Simulation summary

Crystal; Space group; System; Theory; Remark; Result; lab value
SnCl2F2; I4/mmm; (001) surface, against: InP; band alignment (HSE06, as a correction to r2SCAN+rVV10); -; "barrier height for electron injection from InP (HSE06) -1.00 eV; HSE06 valence band offset (hole barrier) from InP 3.55 eV; lowest carrier injection barrier from InP calculated with the HSE06 hybrid functional -1.00 eV"; -
hexagonal Li5PS; #194; -; r2SCAN+rVV10; -; "density 1.55 g/cm^3; energy relative to competing phases 19 meV/atom; cohesive energy Ec 3.19 eV per atom"; -
rhombohedral LiSbS2; #166; +1% uniaxial strain along [11-20]; DFT-PBEsol; -; "strain-induced change in total energy 0.481 meV/atom; applied uniaxial stress (σ > 0 for tension) 0.887 GPa"; -
rocksalt scandium antimonide; -; -; DFT (r2SCAN); -; ρ(300 K) 16.6 μΩ cm; -
tetragonal ordered Sn0.1Ge0.8Si0.1; #119; no spin; DFT (r2SCAN); -; "density 5.11 g/cm^3; cohesive energy Ec 3.86 eV per atom"; -
orthorhombic K2Cd3Te4; #72; -; r2SCAN+rVV10; -; calculated Eg^dir 1.93 eV; -
Al; Fm-3m; -; DFT (LDA); -; compression modulus 85 GPa; bulk modulus 75.2 GPa
AgP3Se6; R3; -; r2SCAN+rVV10; -; area-normalized exfoliation energy 16.8 meV/Å^2; -
fluorite-type lanthanum dihydride; -; -; PET-OMat-S (machine-learned potential); -; cell volume per atom 15.1 Å³/atom; volume 15.00 Å³/atom (diffraction)
AuGaCl4; I4/mcm; -; rev-vdW-DF2; -; "density 4.32 g/cm^3; energy relative to competing phases 310 meV/atom"; -
hexagonal ScVNi6; #194; -; DFT (r2SCAN); the magnetic order is undecided; net magnetic moment μ 0.02 μB/atom; -
alpha-selenium(IV) oxide; -; -; r2SCAN+rVV10; -; compression modulus 31 GPa; -
cubic AgO (silver(I,III) oxide); #221; -; DFT (r2SCAN); -; E_form 0.08 eV per atom; AgO (P21/c): formation enthalpy -3 kcal/mol (298 K)
zincblende indium(III) phosphide; -; -; GLLB-SC; -; electron effective mass 0.08 mₑ; electron mass 0.08 m_e (cubic)
monoclinic Ag2HgS2; #12; -; r2SCAN+D4; -; calculated electronic band gap 1.14 eV; -
monoclinic ScOI (scandium oxyiodide); #14; -; DFT (r2SCAN); -; cell volume per atom 23.6 Å³/atom; -
K2PtAs2; Cmmm; -; r2SCAN+rVV10; -; net magnetic moment μ 0.00 μB/atom; -
orthorhombic La2CoO4; #72; -; the learned potential PET-OMATPES, at its own relaxed structure and not DFT's; -; "volume after relaxation with a machine learning potential 19.88 Å³/atom; ML-potential energy of formation for structures optimised with the same potential -2.779 eV per atom; ML-potential decomposition energy (negative if stable, all structures relaxed with the same potential) 203 meV/atom"; La2CoO4 (Cmce): volume 13.50 Å³/atom (diffraction)
C16 Al2Cu; -; at 3 GPa; DFT-PBEsol; -; "D(E) averaged from about 0.2 eV below to about 0.2 eV above EF 0.331 states/eV per atom; GH 46.87 GPa; VRH-averaged elastic modulus E 124.6 GPa; stiffness matrix element C11 199.2 GPa; stiffness matrix element C12 90.42 GPa; stiffness matrix element C13 75.26 GPa"; "Al2Cu (I4/mcm) at ambient pressure: shear modulus 41.4 GPa (4.2 K, ultrasonic pulse-echo); Al2Cu (theta phase, I4/mcm) at ambient pressure: Young's modulus 109.9 GPa (4.2 K, pulse-echo-overlap ultrasound)"
orthorhombic CrTi2O5; #51; -; r2SCAN+U; -; density 4.35 g/cm^3; -
orthorhombic YMnPt; #74; -; DFT (r2SCAN); -; "maximum local magnetic moment 3.70 μ_B; μ_0M_s 0.00 T; magnitude of the spin polarization at the Fermi level 0.0 %; energy of the lowest non-ferromagnetic order relative to the ferromagnetic state -16 meV per magnetic atom"; -
monoclinic Be2PN3; #9; -; DFT-PBE; -; E_form -0.97 eV per atom; -
tetragonal Th2AuSb3; #115; -; DFT-PBE; -; E_form -0.72 eV per atom; -
orthorhombic La2TiSeS4; #62; -; r2SCAN+rVV10; -; net magnetic moment μ 0.00 μB/atom; -